Calculated properties

Task: estimate the DFT (r2SCAN) result for Ga4InCuS8 [P-42m, no. 111].
Answer: lowest zone-center optical phonon frequency (negative if imaginary) 63.14 cm⁻¹, average κ_L at 300 K 9.158 W m⁻¹ K⁻¹, in-plane (⊥ c) lattice thermal conductivity at 300 K 10.07 W m⁻¹ K⁻¹, phonon thermal conductivity along the c-axis at 300 K 7.334 W m⁻¹ K⁻¹ and average lattice thermal conductivity of the isotopically pure crystal at 300 K 9.259 W m⁻¹ K⁻¹

Task: estimate the DFT (r2SCAN) result for Al4GaP2As3 [I-4m2, no. 119] (-1.5% [110] uniaxial strain).
Answer: lowest zone-center optical phonon frequency (negative if imaginary) 77.63 cm⁻¹, mean high-frequency relative permittivity 8.267 and long-wavelength index of refraction (isotropic average) 2.875

Task: estimate the DFT (PBEsol) result for LaSH [P-6m2, no. 187].
Answer: lowest zone-center optical phonon frequency (negative if imaginary) 207.0 cm⁻¹

Task: estimate the DFT (PBEsol) result for CdSiP2 [I-42d].
Answer: lowest zone-center optical phonon frequency (negative if imaginary) 63.93 cm⁻¹, average κ_L at 300 K 12.51 W m⁻¹ K⁻¹, in-plane (⊥ c) lattice thermal conductivity at 300 K 12.67 W m⁻¹ K⁻¹ and average lattice thermal conductivity of the isotopically pure crystal at 300 K 12.90 W m⁻¹ K⁻¹
In the lab, CdSiP2 (I-42d) shows a thermal conductivity of 13.6 W/(m K) (295 K) and a thermal conductivity of 13.6 W/(m K) (chalcopyrite, single crystal).

Task: estimate the DFT (PBEsol) result for TiHf2Hg [P4/mmm, no. 123] (in the unit cell of MgHf2Ti).
Answer: lowest zone-center optical phonon frequency (negative if imaginary) 56.16 cm⁻¹

Q: What does DFT (PBEsol) give for MoWO6 [R3m, no. 160] (at 4 GPa)?
A: The lowest zone-center optical phonon frequency (negative if imaginary) is -80.95 cm⁻¹.

Q: What does DFT (r2SCAN) give for MnCrCaP2 [I-4m2, no. 119] (under biaxial strain of -3% in the (100) plane) (remark: doubtful)?
A: The lowest zone-center optical phonon frequency (negative if imaginary) is 162.3 cm⁻¹.

Task: estimate the DFT (PBEsol) result for SrHOI [P63mc] (at 6 GPa).
Answer: lowest zone-center optical phonon frequency (negative if imaginary) 37.16 cm⁻¹, mean high-frequency relative permittivity 3.936, long-wavelength index of refraction (isotropic average) 1.984 and optical anisotropy Δn (n_e − n_o) -0.034

Task: estimate the DFT (PBEsol) result for Al3CuAg [I4mm, no. 107].
Answer: lowest zone-center optical phonon frequency (negative if imaginary) 47.81 cm⁻¹

Q: What does DFT (PBEsol) give for rutile-type iridium oxide (+1.12% shear deformation between [100] and [001])?
A: The lowest zone-center optical phonon frequency (negative if imaginary) is 177.1 cm⁻¹.

Q: What does DFT (r2SCAN) give for Co2CaSiSb [I4mm, no. 107] (under biaxial strain of +1.2% in the (001) plane)?
A: The lowest zone-center optical phonon frequency (negative if imaginary) is 149.4 cm⁻¹.

Q: What does DFT (PBEsol) give for AuPt2Hf [I4/mmm, no. 139] (under biaxial strain of -0.5% in the (001) plane)?
A: The lowest zone-center optical phonon frequency (negative if imaginary) is 112.6 cm⁻¹.

Q: What does GFN1-xTB (tight binding) give for SnGeSi4 [I-4m2, no. 119]?
A: The lowest zone-center optical phonon frequency (negative if imaginary) is 57.13 cm⁻¹.

Task: estimate the PET-MAD-S 1.6 (machine-learned potential) result for Bi2NbTa [Pmm2, no. 25] (under biaxial strain of -1% in the (010) plane).
Answer: lowest zone-center optical phonon frequency (negative if imaginary) 41.71 cm⁻¹

Q: What does vdW-DF-cx give for InK2H5 [P4/mmm, no. 123]?
A: The lowest zone-center optical phonon frequency (negative if imaginary) is 69.21 cm⁻¹.

Task: estimate the DFT (r2SCAN) result for dimagnesium carbide [Fm-3m, no. 225] (+3% (001) biaxial strain, out-of-plane dimension fixed).
Answer: lowest zone-center optical phonon frequency (negative if imaginary) 341.6 cm⁻¹, mean high-frequency relative permittivity 8.256 and long-wavelength index of refraction (isotropic average) 2.873